DFT results

Compound, Symmetry, Functional, Result, experiment
NdRh3C, Pm-3m, DFT (r2SCAN), electron-phonon coupling strength 0.22; proportion of the total e-ph coupling strength λ carried by the three lowest-lying branches 28 %; superconducting Tc without 4f moments 0.00 K; SC transition temperature including gap anisotropy in the absence of 4f moments 0.00 K; γ (with electron-phonon mass enhancement) 1.9 mJ/(K² mol of formula units); D(EF) including both spins 0.13 per eV per atom, -
Zr3C2O, C2/m, DFT (r2SCAN), electron-phonon coupling strength 0.42; proportion of the total e-ph coupling strength λ carried by the three lowest-lying branches 8 %; superconducting critical temperature Tc 0.87 K; Tc^aniso 0.93 K; McMillan Tc 1.0 K; critical temperature Tc estimated with the Allen–Dynes equation 1.0 K, -
Pd5TlAs, P4/mmm, PBEsol + SOC, electron-phonon coupling strength 0.11; proportion of the total e-ph coupling strength λ carried by the three lowest-lying branches 27 %; superconducting critical temperature Tc 0.00 K; Tc^aniso 0.00 K; γ (with electron-phonon mass enhancement) 2.7 mJ/(K² mol of formula units); D(EF) including both spins 0.15 per eV per atom, -
rock-salt YBi, Fm-3m, PBEsol + SOC, electron-phonon coupling strength 0.14; proportion of the total e-ph coupling strength λ carried by the three lowest-lying branches 41 %; superconducting critical temperature Tc 0.00 K; Tc^aniso 0.00 K; γ (with electron-phonon mass enhancement) 1.0 mJ/(K² mol of formula units); D(EF) including both spins 0.19 per eV per atom, -
La12Ni6Si, Im-3, DFT (r2SCAN), electron-phonon coupling strength 1.46; proportion of the total e-ph coupling strength λ carried by the three lowest-lying branches 20 %; superconducting critical temperature Tc 6.6 K; Tc^aniso 6.6 K; McMillan Tc 6.3 K; critical temperature Tc estimated with the Allen–Dynes equation 7.1 K, -
1H-CaAlSi, P-6m2, DFT (r2SCAN), electron-phonon coupling strength 0.85; proportion of the total e-ph coupling strength λ carried by the three lowest-lying branches 81 %; superconducting critical temperature Tc 5.1 K; Tc^aniso 5.5 K; McMillan Tc 5.5 K; critical temperature Tc estimated with the Allen–Dynes equation 5.8 K, "superconducting temperature 6.5 K (by susceptibility, resistivity and heat capacity, on a single crystal)"
BaPtIn2, Cmcm, DFT (r2SCAN), electron-phonon coupling strength 0.36; proportion of the total e-ph coupling strength λ carried by the three lowest-lying branches 27 %; superconducting critical temperature Tc 0.00 K; Tc^aniso 0.00 K; γ (with electron-phonon mass enhancement) 5.2 mJ/(K² mol of formula units); D(EF) including both spins 0.40 per eV per atom, -
PrPdIn, P-62m, DFT (r2SCAN), "electron-phonon coupling strength 1.11; proportion of the total e-ph coupling strength λ carried by the three lowest-lying branches 23 %; superconducting Tc without 4f moments 8.1 K; SC transition temperature including gap anisotropy in the absence of 4f moments 8.8 K; Tc (McMillan, no 4f moments) 8.0 K; Allen–Dynes Tc neglecting 4f magnetic moments 8.5 K", -
Sr2FeO4, I4/mmm, DFT (PBEsol), λep (minority spin) 0.38; transport e-ph coupling strength of minority-spin electrons 0.40, -
Pd4Se, P-421c, DFT (r2SCAN), electron-phonon coupling strength 0.30; proportion of the total e-ph coupling strength λ carried by the three lowest-lying branches 20 %; superconducting critical temperature Tc 0.00 K; Tc^aniso 0.00 K; γ (with electron-phonon mass enhancement) 6.7 mJ/(K² mol of formula units); D(EF) including both spins 0.44 per eV per atom, superconducting temperature 0.42 K
MoCoB, Pnma, DFT (r2SCAN), electron-phonon coupling strength 0.12; proportion of the total e-ph coupling strength λ carried by the three lowest-lying branches 9 %; superconducting critical temperature Tc 0.00 K; Tc^aniso 0.00 K; γ (with electron-phonon mass enhancement) 1.6 mJ/(K² mol of formula units); D(EF) including both spins 0.20 per eV per atom, -
Cu6Sn5, C2/c, DFT (PBEsol), electron-phonon coupling strength 0.32; proportion of the total e-ph coupling strength λ carried by the three lowest-lying branches 11 %; superconducting critical temperature Tc 0.00 K; Tc^aniso 0.00 K; γ (with electron-phonon mass enhancement) 11 mJ/(K² mol of formula units); D(EF) including both spins 0.33 per eV per atom, -
ErZn12, I4/mmm, DFT (r2SCAN), electron-phonon coupling strength 0.29; proportion of the total e-ph coupling strength λ carried by the three lowest-lying branches 20 %; superconducting Tc without 4f moments 0.00 K; SC transition temperature including gap anisotropy in the absence of 4f moments 0.00 K; γ (with electron-phonon mass enhancement) 6.7 mJ/(K² mol of formula units); D(EF) including both spins 0.17 per eV per atom, -
MnCo5Al4, P4/mmm, DFT (PBEsol), λep (minority spin) 0.041; transport e-ph coupling strength of minority-spin electrons 0.045, -
filled skutterudite SrPt4Ge12, -, DFT (r2SCAN), electron-phonon coupling strength 1.04; proportion of the total e-ph coupling strength λ carried by the three lowest-lying branches 23 %; superconducting critical temperature Tc 8.0 K; Tc^aniso 8.2 K; McMillan Tc 8.2 K; critical temperature Tc estimated with the Allen–Dynes equation 8.7 K, "electron–phonon coupling constant 0.71 (polycrystal, by McMillan's formula, McMillan formula from Tc and calorimetric Debye temperature), superconducting temperature 5.1 K (filled skutterudite)"
Ta5As4, I4/m, PBEsol + SOC, electron-phonon coupling strength 0.31; proportion of the total e-ph coupling strength λ carried by the three lowest-lying branches 18 %; superconducting critical temperature Tc 0.00 K; Tc^aniso 0.00 K; γ (with electron-phonon mass enhancement) 9.9 mJ/(K² mol of formula units); D(EF) including both spins 0.35 per eV per atom, -
W3Mo, P4/mmm, PBEsol + SOC, electron-phonon coupling strength 0.30; proportion of the total e-ph coupling strength λ carried by the three lowest-lying branches 24 %; superconducting critical temperature Tc 0.00 K; Tc^aniso 0.00 K; γ (with electron-phonon mass enhancement) 5.4 mJ/(K² mol of formula units); D(EF) including both spins 0.44 per eV per atom, -
HoRhGe2, Immm, DFT (r2SCAN), electron-phonon coupling strength 0.34; proportion of the total e-ph coupling strength λ carried by the three lowest-lying branches 19 %; superconducting Tc without 4f moments 0.00 K; SC transition temperature including gap anisotropy in the absence of 4f moments 0.00 K; γ (with electron-phonon mass enhancement) 3.0 mJ/(K² mol of formula units); D(EF) including both spins 0.24 per eV per atom, -
Sc10Ge3Si3, P-62m, DFT (r2SCAN), electron-phonon coupling strength 0.24; proportion of the total e-ph coupling strength λ carried by the three lowest-lying branches 15 %; superconducting critical temperature Tc 0.00 K; Tc^aniso 0.00 K; γ (with electron-phonon mass enhancement) 27 mJ/(K² mol of formula units); D(EF) including both spins 0.57 per eV per atom, -
CaNiIn2, Cmcm, DFT (r2SCAN), electron-phonon coupling strength 0.28; proportion of the total e-ph coupling strength λ carried by the three lowest-lying branches 26 %; superconducting critical temperature Tc 0.00 K; Tc^aniso 0.00 K; γ (with electron-phonon mass enhancement) 5.5 mJ/(K² mol of formula units); D(EF) including both spins 0.46 per eV per atom, -
CoSn-type iron monostannide, -, DFT (PBEsol), λep (minority spin) 0.51; transport e-ph coupling strength of minority-spin electrons 0.49, -
LaRu2P2, I4/mmm, DFT (r2SCAN), electron-phonon coupling strength 0.67; proportion of the total e-ph coupling strength λ carried by the three lowest-lying branches 53 %; superconducting critical temperature Tc 3.2 K; Tc^aniso 4.0 K; McMillan Tc 3.7 K; critical temperature Tc estimated with the Allen–Dynes equation 3.9 K, "superconducting temperature 4.1 K (by magnetisation measurements, on single crystals)"
V5RhSi2, P-4m2, DFT (r2SCAN), electron-phonon coupling strength 0.57; proportion of the total e-ph coupling strength λ carried by the three lowest-lying branches 17 %; superconducting critical temperature Tc 4.0 K; Tc^aniso 4.6 K; McMillan Tc 4.4 K; critical temperature Tc estimated with the Allen–Dynes equation 4.5 K, -
Ag3Sn, Imm2, PBEsol + SOC, electron-phonon coupling strength 0.33; proportion of the total e-ph coupling strength λ carried by the three lowest-lying branches 43 %; superconducting critical temperature Tc 0.00 K; Tc^aniso 0.00 K; γ (with electron-phonon mass enhancement) 3.4 mJ/(K² mol of formula units); D(EF) including both spins 0.27 per eV per atom, Ag3Sn (Pmmn): superconducting temperature 1.36 K